r2SCAN+rVV10 predicts that ordered Ba0.5Sr0.25Ca0.25Te in P2/m has a constant-volume heat capacity at 50 K of 28.0 J/(mol K), a constant-volume heat capacity at 100 K of 42.2 J/(mol K), a constant-volume heat capacity at 200 K of 47.8 J/(mol K), a constant-volume heat capacity at 298 K of 49.0 J/(mol K), a constant-volume heat capacity at 600 K of 49.6 J/(mol K) and a constant-volume heat capacity at 1000 K of 49.8 J/(mol K). DFT (r2SCAN) gives TiAgB in P-3m1 a hull distance of 77 meV atom⁻¹, a cohesive energy of 5.10 eV per atom, a density of states at the Fermi energy of 0.44 per eV per atom, an unrenormalized Sommerfeld coefficient γ_0 of 3.12 mJ/(mol K²) and a volumetric mass density of 7.02 g/cm3. DFT (r2SCAN) gives Co21Ga2B6 in Fm-3m a hull distance of 33 meV atom⁻¹, a cohesive energy of 5.01 eV per atom, a density of states at the Fermi energy of 0.89 per eV per atom, an unrenormalized Sommerfeld coefficient γ_0 of 60.9 mJ/(mol K²) and a volumetric mass density of 8.53 g/cm3. DFT (r2SCAN) predicts that Gd2Zn17 in R-3m has a hull distance of 0.0 meV atom⁻¹, a cohesive energy of 2.02 eV per atom, a density of states at the Fermi energy of 0.21 per eV per atom, an unrenormalized Sommerfeld coefficient γ_0 of 9.5 mJ/(mol K²) and a volumetric mass density of 8.01 g/cm3. PBEsol+DMFT gives Hf2Ti2O in P4/mmm (same cell size and shape as Hf2Zr2O) a Sommerfeld coefficient γ of 11.150 mJ/(mol K²). DFT (r2SCAN) predicts that Mg2HfIn3 in Cmmm has a hull distance of 8 meV atom⁻¹, a cohesive energy of 3.02 eV per atom, a density of states at the Fermi energy of 0.31 per eV per atom, an unrenormalized Sommerfeld coefficient γ_0 of 4.38 mJ/(mol K²), a volumetric mass density of 7.36 g/cm3 and a heat of formation with spin-orbit effects included of -0.193 eV per atom. PBEsol+DMFT gives Co4InSn2Sb in I4/mmm a Sommerfeld coefficient γ of 20.312 mJ/(mol K²). PBEsol+DMFT predicts that Ni5Ge in C2/m has a Sommerfeld coefficient γ of 32.814 mJ/(mol K²). DFT (r2SCAN) gives Ta6Mn5Ru in Immm a hull distance of 0.0 meV atom⁻¹, a cohesive energy of 6.03 eV per atom, a density of states at the Fermi energy of 0.22 per eV per atom, an unrenormalized Sommerfeld coefficient γ_0 of 6.4 mJ/(mol K²), a volumetric mass density of 14.05 g/cm3 and a heat of formation with spin-orbit effects included of -0.196 eV per atom. DFT (r2SCAN) predicts that Cs2KAgF6 in Fm-3m has a constant-volume heat capacity at 50 K of 96 J/(mol K), a constant-volume heat capacity at 100 K of 159 J/(mol K), a constant-volume heat capacity at 200 K of 210 J/(mol K), a constant-volume heat capacity at 298 K of 228 J/(mol K), a constant-volume heat capacity at 600 K of 244 J/(mol K) and a constant-volume heat capacity at 1000 K of 247 J/(mol K). DFT (r2SCAN) predicts that RaSrCu3AmO7 in Pmm2 has a cohesive energy of 4.79 eV per atom, a density of states at the Fermi energy of 0.36 per eV per atom, an unrenormalized Sommerfeld coefficient γ_0 of 11.2 mJ/(mol K²), a volumetric mass density of 8.20 g/cm3 and a heat of formation with spin-orbit effects included of -1.954 eV per atom. PBEsol+DMFT gives a (100) slab of ScCo4Sb2 in P42/mnm (7.3 Å slab) a Sommerfeld coefficient γ of 101.85 mJ/(mol K²). DFT (r2SCAN) predicts that TiTaMnFe in P4mm has a hull distance of 35 meV atom⁻¹, a cohesive energy of 5.28 eV per atom, a density of states at the Fermi energy of 0.28 per eV per atom, an unrenormalized Sommerfeld coefficient γ_0 of 2.60 mJ/(mol K²), a volumetric mass density of 10.43 g/cm3 and a heat of formation with spin-orbit effects included of -0.152 eV per atom. PET-OMAD-S (machine-learned potential) gives Ba2CaTe3 in P-3m1 a third-law entropy at 298.15 K of 284.04 J/(mol K). DFT (r2SCAN) predicts that La2Pd3CuP4 in P-4m2 has a hull distance of 36 meV atom⁻¹, a cohesive energy of 4.76 eV per atom, a density of states at the Fermi energy of 0.27 per eV per atom, an unrenormalized Sommerfeld coefficient γ_0 of 6.3 mJ/(mol K²) and a volumetric mass density of 7.33 g/cm3. DFT (r2SCAN) gives RbMn5Se8 in C2/m a hull distance of 16 meV atom⁻¹, a cohesive energy of 3.52 eV per atom, a density of states at the Fermi energy of 0.45 per eV per atom, an unrenormalized Sommerfeld coefficient γ_0 of 15.0 mJ/(mol K²) and a volumetric mass density of 5.19 g/cm3. DFT (r2SCAN) gives Ca5CuAg2 in Pbam a hull distance of 57 meV atom⁻¹, a cohesive energy of 2.65 eV per atom, a density of states at the Fermi energy of 0.59 per eV per atom, an unrenormalized Sommerfeld coefficient γ_0 of 11.20 mJ/(mol K²) and a volumetric mass density of 3.41 g/cm3. r2SCAN+U gives magnesioferrite (magnesium ferrite) (MgFe2O4) a constant-volume heat capacity at 50 K of 9.8 J/(mol K), a constant-volume heat capacity at 100 K of 41.3 J/(mol K), a constant-volume heat capacity at 200 K of 100.8 J/(mol K), a constant-volume heat capacity at 298 K of 132.3 J/(mol K), a constant-volume heat capacity at 600 K of 161.7 J/(mol K) and a constant-volume heat capacity at 1000 K of 170.1 J/(mol K). In experiments on MgFe2O4 (Fd-3m), the heat capacity is 144 J/(mol K) (α, 298 K). DFT (r2SCAN) gives ordered Ba0.5Sr0.5O in R-3m a constant-volume heat capacity at 50 K of 13.2 J/(mol K), a constant-volume heat capacity at 100 K of 29.0 J/(mol K), a constant-volume heat capacity at 200 K of 42.0 J/(mol K), a constant-volume heat capacity at 298 K of 46.0 J/(mol K), a constant-volume heat capacity at 600 K of 48.8 J/(mol K) and a constant-volume heat capacity at 1000 K of 49.6 J/(mol K). r2SCAN+U, quasi-harmonic to first order, at constant pressure, with the electrons' part, if any gives γ-iron(II) orthosilicate (Fe2SiO4) in Fd-3m a r2SCAN+U isobaric heat capacity at 300 K of 127.4 J/(mol K). In experiments on Fe2SiO4 (Fd-3m), the heat capacity is 131.1 J/(mol K) (298 K, PPMS relaxation calorimetry). DFT (r2SCAN) predicts that SrAg2BiF8 in P-1 has a hull distance of 37 meV atom⁻¹, a cohesive energy of 3.84 eV per atom, a density of states at the Fermi energy of 0.52 per eV per atom, an unrenormalized Sommerfeld coefficient γ_0 of 14.8 mJ/(mol K²), a volumetric mass density of 6.10 g/cm3 and a heat of formation with spin-orbit effects included of -2.381 eV per atom. DFT (r2SCAN) gives orthorhombic ruthenium diboride a SC gap of 0.074 meV, a relative spread of the superconducting gap of 150 %, a London length λ_L of 64 nm, a ξ of 1000 nm, a renormalized Sommerfeld coefficient γ_0(1 + λ_ep) of 1.8 mJ/(K² mol of formula units) and a D(E_F) including both spins of 0.18 per eV per atom. In the lab, it shows a Sommerfeld coefficient of 1.65 mJ/(mol K²) (from 0.085 to 3 K, from the heat capacity, on a polycrystal). r2SCAN+rVV10 predicts that Sr6NiIr in C2/m has a hull distance of 89 meV atom⁻¹, a cohesive energy of 3.04 eV per atom, a density of states at the Fermi energy of 0.53 per eV per atom, an unrenormalized Sommerfeld coefficient γ_0 of 9.92 mJ/(mol K²), a volumetric mass density of 3.96 g/cm3 and a heat of formation with spin-orbit effects included of -0.006 eV per atom. DFT (PBEsol) predicts that cubic perovskite BaNbO3 in Pm-3m (at 5 GPa) has a lowest ω_opt(Γ) (< 0 if imaginary) of 142.2 cm^-1, an isotropically averaged linear thermal expansion coefficient (TEC) at 300 K of 5.708 ppm/°C, a Grüneisen γ(300 K) of 1.423, an isobaric heat capacity C_p at T = 300 K of 101.40 J/(mol K) and a third-law entropy at 298.15 K of 106.00 J/(mol K).